We ran r²SCAN+rVV10 on cubic ScNb₂Al [No. 225] and found that its energy of formation is 0.1 eV/atom.

When tetragonal bismuth cobaltite is calculated with r²SCAN+U, the largest atomic moment is 2.72 μB, the magnetisation is 0.00 T and the lead of parallel spins over the best other order is -142 meV per magnetic atom. Measurements on it find an ordered moment of 2.93 μB (tetragonal, for Co, 300 K).

We ran isotropic Eliashberg theory in PBEsol on rhombohedral Rh₃HgInS₂ [No. 166] and found that its superconducting temperature by isotropic Eliashberg theory is 0.3 K.

We ran PET-OMat-S (machine-learned potential) on monoclinic Sc₆Ga₂CN₇ [No. 8] (distant pair) and found that its interaction energy of the pair (negative for attraction) is 0.855 eV.

We ran GGA-PBE on ε-FeSi [P213] and found that its lowest optical phonon at the zone centre (negative if imaginary) is 209.3 cm⁻¹.

We ran r²SCAN on tetragonal NaBrCl₄ [No. 127] and found that its energy of formation is -0.7 eV/atom.

We ran GGA-PBEsol on rhombohedral CaCdC₂O₆ [No. 148] and found that its mean electron mass is 0.85 m_e.

We ran r²SCAN on Sm3Ga5TiO14 [P3] and found that its density is 6.25 g/cm³ and its energy above competing phases is 36 meV/atom.

When hexagonal NdFeRh₃B [No. 191] is calculated with r²SCAN (remark: 4f moments left out), the largest atomic moment is 3.33 μB, the magnetisation is 0.50 T, the size of the spin polarisation at Fermi level is 25 % and the lead of parallel spins over the best other order is 18 meV per magnetic atom.

We ran r²SCAN+rVV10 on hexagonal Sr₃GaN₃ [No. 176] and found that its volume is 19 Å³/atom. Experiment gives it a volume of 19.25 Å³/atom (235 K, diffraction).

When trigonal MoB₃P₅ [No. 156] is calculated with r²SCAN, the net moment is 0.0 μB/atom.

We ran HSE on zinc-blende CdSe [F-43m] (at 1 GPa) and found that its computed smallest direct gap is 1.281 eV. In experiments on CdSe (sphalerite, F-43m) at ambient pressure, the band gap is 1.7 eV (300 K, direct).

We ran GGA-PBE on brizziite (sodium antimonate) and found that its energy of formation is -1.6 eV/atom.

When orthorhombic RbAuSe [No. 63] is calculated with r²SCAN+rVV10, the static permittivity is 7.

When monoclinic Zr₃SnO₈ [No. 3] is calculated with r²SCAN, the hydrostatic piezoelectric coefficient is 0.5 pC/N, the least principal strain coefficient in a field along the polar axis is -0.7 pC/N, the largest piezoelectric shear coefficient is 24.1 pC/N and the largest coupling of a shear thickness vibration is 7.7 %.

When trigonal AuPd₂In [No. 164] (same cell size and shape as AuAg₂In) is calculated with LDA (remark: doubtful), the mean Fermi velocity is 5.792 10⁵ m/s.

When monoclinic Na₂Si₃O₇ (sodium trisilicate) [No. 15] (compare: mixture) is calculated with GGA-PBEsol, the volume in PBEsol is 10.20 Å³ per atom and the formation energy in PBEsol is -2.593 eV per atom.

When rhombohedral Bi₂Te₂Se [No. 166] is calculated with SevenNet-l3i5+D3(BJ) (machine-learned potential), the energy of formation is -0.3 eV/atom. Measurements on it find a formation enthalpy of -101.6 kJ/mol (powder, 298 K, EMF of concentration cells).

When trigonal B₂NP [No. 156] (ε_biax = +1.5% in the (0001) plane) is calculated with GGA-PBE, the volume is 9 Å³/atom.

When triclinic SnMoO₃F₂ [No. 1] is calculated with r²SCAN, the volume is 16 Å³/atom.

We ran r²SCAN on cubic LiCo₂Ge [No. 225] and found that its density is 7.61 g/cm³, its energy above competing phases is 95 meV/atom, its cohesive energy is 3.80 eV/atom and its states at Fermi level is 0.33 per eV per atom.

When monoclinic CoOsAs₄ [No. 10] is calculated with r²SCAN, the ratio of the density of states at the Fermi level to its mean on the emptier side is 0.50 and the mean density of states on the emptier side is 0.34 per eV per atom.

We ran r²SCANh on Zn2GaPN4 [I-42m] and found that its computed least direct gap is 3.59 eV, its density is 5.68 g/cm³ and its energy above competing phases is 23 meV/atom.

We ran HSE06@PBE on monoclinic Ga₂Al₃P₂As₃ (010) [No. 8] (4.0 Å thick) and found that its surface ionization energy is 6.0 eV.

We ran a calculation of the electrons' pair interaction (RPA screening on LDA's bands, with Morel-Anderson retardation) on monoclinic Li₅InB₄ [No. 10] and found that its Coulomb repulsion μ* for phonons of 25 meV is 0.11.

When frankdicksonite (barium fluoride) is calculated with GGA-PBEsol, the lowest optical phonon at the zone centre (negative if imaginary) is 183.7 cm⁻¹, the mean lattice thermal conductivity at 300 K is 6.730 W/(m K) and the mean lattice thermal conductivity at 300 K with a single isotope of each element is 6.746 W/(m K). In experiments on it, the thermal conductivity is 11.7 W/(m K).

We ran r²SCAN+rVV10 on hexagonal Ba₂CaBr₆ [No. 189] (remark: without LO-TO splitting) and found that its top optical phonon is 154 cm-1.

We ran Boltzmann equation in r²SCAN on 2H-aluminum nitride and found that its mean lattice thermal conductivity at 300 K by the Boltzmann equation in r2SCAN is 337.08 W/(m K). As measured, AlN (P63mc) has a thermal conductivity of 260 W/(m K) (ceramic, >99.8% purity).

We ran PBE+D3(BJ) on WMoSe2Te2 [P3m1] (+1.5% biaxial strain in the (0001) plane) and found that its lattice constant a is 3.438 Å, its lattice constant c is 13.12 Å, its density is 8.569 g/cm³, its mean distance to the nearest neighbour is 2.610 Å, its shortest distance from Mo to its first shell of neighbours is 2.551 Å and its longest distance from Mo to its first shell of neighbours is 2.719 Å.

When orthorhombic BaTiS₃ (barium titanium sulfide) [No. 20] is calculated with HSE, the volume is 23 Å³/atom. When BaTiS3 (P63/mmc) is measured, the volume is 22.92 Å³/atom (diffraction).

We ran PBE+D3(BJ) on a sheet of ZrTe₂ (zirconium ditelluride) and found that its energy of formation is -0.7 eV/atom.

When CsCl-type barium sulfide is calculated with derived from G0W0@HSE06, the widening of HSE06's gap by G0W0 is 0.76 eV.